Within r2SCAN, YNi₄Si in P6/mmm, no. 191 is found to have a net magnetization of 0.00 μB per atom.
CaTaN₂ in P6₃/mmc, no. 194 (wavelength: 555, thickness: 200) was studied in PBEsol, where its color coordinate a* equals 2, its CIE b* equals -19, its C* value in CIELAB colour space equals 19, its solar absorptance of a flat surface equals 51 %, its light transmittance τ_v of a layer of thickness 200 nm under daylight illumination equals 3 % and its spectral width of the hyperbolic region equals 0.37 eV.
Within r2SCAN, WMo₂Pt in P4/mmm, no. 123 is found to have a formation energy of -0.05 eV per atom.
Within r2SCAN, LaPt₅ in P6/mmm, no. 191 is found to have a room-temperature resistivity of 23.0 μΩ-cm.
Within HSEsol, Cs₂AgCl₄ in Cmce, no. 64 is found to have a calculated minimum vertical gap between the valence and conduction bands of 1.34 eV, a density of 3.77 g/cm^3 and an E_compound − E_competing phases of -5 meV/atom.
Th₂OsCl₂ in P-3m1, no. 164 was studied in r2SCAN+rVV10, where its density equals 8.65 g/cm^3, its E_coh per atom equals 6.32 eV per atom and its density of states at the Fermi energy equals 0.23 per eV per atom.
Within r2SCAN+U, Ba₂Ni₂O₅ in P3m1, no. 156 is found to have a density of 5.71 g/cm^3.
Within LDA, a (001)-oriented ordered W₀.₅Mo₀.₅ surface in Imma, no. 74 (13.5-Å-thick slab) (remark: doubtful: it includes the strain energy of another functional's geometry) is found to have a surface energy σ of 3.42 J/m².
Within r2SCAN, Ba₄Mn₃NbO₁₂ in R-3m, no. 166 is found to have a density of 6.25 g/cm^3, an E_compound − E_competing phases of 2 meV/atom and an E_coh per atom of 5.71 eV per atom.
KCr4O8 in I4/m was studied in PBEsol+DMFT at 600 K, paramagnetic, where its DMFT quasiparticle mass enhancement m*/m_b equals 5.6, its DMFT Sommerfeld coefficient per mole of formula units equals 110.1 mJ/(mol K²), its highest DMFT-calculated instantaneous local moment along the quantization axis equals 2.52 μ_B, its largest long-lived local moment of the paramagnet along a single axis from dynamical mean-field theory equals 2.2 μ_B and its PM-state E_gap (DMFT) equals 0.0 eV.
ordered ScIn₀.₅Ga₀.₅O₃ in P-3m1, no. 164 (uniaxial ε_[0001] = +1.5%, ε_⊥ = 0) was studied in PBE, where its lowest zone-centre optic mode frequency (negative when imaginary) equals 56.03 cm^-1, its average high-frequency dielectric constant equals 4.814 and its orientationally averaged refractive index in the long-wavelength limit equals 2.194.
Within r2SCAN+D4, Ge₂Br in P-3m1, no. 164 is found to have a net magnetization of 0.00 μB per atom.
Within Boltzmann equation in r2SCAN, OsAsTe in P21/c (temperature: 300) is found to have an average lattice thermal conductivity at 300 K (r2SCAN) of 25.3 W m⁻¹ K⁻¹, a smallest principal value of the lattice thermal conductivity tensor at 300 K from the Boltzmann transport equation with r²SCAN of 24.48 W m⁻¹ K⁻¹, a r2SCAN Boltzmann-transport lattice thermal conductivity anisotropy (highest/lowest direction) at 300 K of 1.10, an average relative linewidth ⟨Γ/ω⟩ at 300 K from the r2SCAN phonon Boltzmann equation of 0.2 % and an off-diagonal share of the lattice thermal conductivity at 300 K from r2SCAN Boltzmann transport of 0.0 %.
TiNbB₂Cl₂ in P3m1, no. 156 was studied in PBEsol, where its density equals 4.48 g/cm^3 and its density of states at the Fermi energy equals 0.32 per eV per atom.
Within r2SCAN+rVV10, Li₅Hg₃ in P6₃/mcm, no. 193 is found to have an average volume per atom of 18.4 Å³ per atom.
Within PBEsol, WMo3 in P4/mmm is found to have an average volume per atom of 15.4 Å³ per atom.
Within PBEsol, RuCuAl₄ in I422, no. 97 is found to have a lowest zone-centre optic mode frequency (negative when imaginary) of 149.3 cm^-1.
hcp Mg in P63/mmc (+1% biaxial strain in the (0001) plane) was studied in PBEsol (remark: doubtful), where its avg. Fermi velocity v_F equals 9.224 10⁵ m/s.
Na₃Li₂Mn₆P₆ in Cmm2, no. 35 was studied in PBE, where its maximum local magnetic moment equals 2.72 μ_B, its spontaneous magnetization equals 0.00 T, its magnitude of the spin polarisation P at the Fermi energy equals 0.0 % and its energy by which FM order is favored over the best competing order equals -28 meV per magnetic atom.
Within rev-vdW-DF2, an isolated sheet of orthorhombic GeS in Pnma, no. 62 (1L nanosheet) is found to have a cleavage energy of 0.51 J/m².
Within r2SCAN+U, Ni₃MnO₄ in R-3m, no. 166 is found to have a maximum local magnetic moment of 4.19 μ_B, a spontaneous magnetization of 0.00 T and an energy by which FM order is favored over the best competing order of -103 meV per magnetic atom.
ordered Mg₀.₇₅Cd₀.₂₅ in P6₃/mmc, no. 194 was studied in PBEsol, where its bulk elastic modulus equals 44 GPa.
CsKHfCl6 in P-43m was studied in r2SCAN, where its formation energy equals -2.30 eV per atom.
Within PBEsol, cubic SiB₆ (remark: doubtful: the gap is so narrow that the bands may be crossed or inverted) is found to have a calculated band gap E_g of 0.07 eV. As measured, SiB6 (Pnnm) has a band gap of 0.5 eV (approximate).
Within PET-OMat-S (machine-learned potential), body-centered cubic Nb is found to have an average volume per atom of 18.3 Å³ per atom. In the lab, it shows a volume of 18.56 Å³/atom (diffraction).
a (311)-oriented Hf₂ReAu surface in Fm-3m, no. 225 was studied in r2SCAN+rVV10, where its surface energy σ equals 2.57 J/m².
Na₂MgTiS₄ in P2, no. 3 was studied in r2SCAN, where its density equals 2.69 g/cm^3, its E_compound − E_competing phases equals 8 meV/atom and its E_coh per atom equals 4.09 eV per atom.
Within PBE, CsCl-type MgPd is found to have a density of states within about 0.2 eV of the Fermi energy of 0.428 states/eV per atom, a direction-averaged Drude plasma frequency of 7.626 eV and an orientationally averaged ρλ figure of merit of 7.973 10⁻¹⁶ Ω m².
Within r2SCAN, PbPtSe in P2₁3, no. 198 is found to have a density of 12.01 g/cm^3, an E_coh per atom of 4.14 eV per atom and a density of states at the Fermi energy of 0.065 per eV per atom.
ordered LiMg₀.₅Zn₀.₅N in R3m, no. 160 was studied in r2SCAN+rVV10 with independent particles and HSE06's gap, where its ion-clamped dielectric constant within the independent-particle approximation (IPA) equals 4.86, its spread in the absorption edge across light polarizations equals 0.05 eV, its maximum theoretical power conversion efficiency (PCE) of a solar absorber layer 500 nm thick equals 8.8 % and its absorption coefficient at 589 nm equals 0.00 per μm.
Within HSE06, defect chalcopyrite CdGa₂Se₄ is found to have a calculated minimum vertical gap between the valence and conduction bands of 2.40 eV. Measurements on CdGa2Se4 (I-4) find a smallest direct gap of 2.41 eV (direct, optical absorption).
Within PBE, RbZn₄Bi₃ in R-3m, no. 166 is found to have a density of 6.56 g/cm^3, an E_compound − E_competing phases of 91 meV/atom, an E_coh per atom of 1.62 eV per atom and a density of states at the Fermi energy of 0.23 per eV per atom.